Computed values

Th(SO4)(TeO3) (P21/c) by r²SCAN -> mean Th Bader volume 16.8 Å^3, mean Te Bader volume 21.4 Å^3, mean S Bader volume 3.4 Å^3, mean O Bader volume 14.8 Å^3
Rb2PdCl2FBr (Amm2) by GGA-PBEsol -> formation energy from the elements -1.58 eV/atom
a-(HfO2)0.658(Sc2O3)0.235(La2O3)0.107 by r²SCAN+rVV10 (remark: a learned potential made the glass; this method failed its lab check; its conductivities tend to be low) -> Allen–Feldman thermal conductivity κAF at T = 600 K 0.954 W m⁻¹ K⁻¹
Pd-Cu-Ag compound Pd4Cu2Ag (R-3m) by r²SCAN -> Vzz(Cu) -1.85 ×10²¹ V/m², quadrupole asymmetry parameter for copper 0.00, magnitude of the Cu quadrupole coupling constant 9.84 MHz, highest pure quadrupole resonance frequency of copper 4.92 MHz, Vzz(Ag) -2.44 ×10²¹ V/m², quadrupole asymmetry parameter for silver 0.00
lanthanum nickel germanide LaNi2Ge2 (I4/mmm), (1 0 3) surface plane, Ni-terminated, with Ge beneath by r²SCAN -> γ_surf 1.05 J m-2
Hf5Si4 (P41212) by GGA-PBEsol -> modulus of rigidity (G) 95 GPa, tensile modulus 236 GPa
α-quartz silica (P3221) by AM05 -> average volume per atom 13.2 Å^3/atom; vs lab value: volume = 12.56 Å³/atom (diffraction)
lanthanum zinc aluminum sulfide La3ZnAlS7 (P63), indium replacing zinc, in the growth environment that most promotes this defect by r²SCAN with HSE06 band edges (remark: further charges may be stable) -> formation energy (EF = Eg/2) 0.54 eV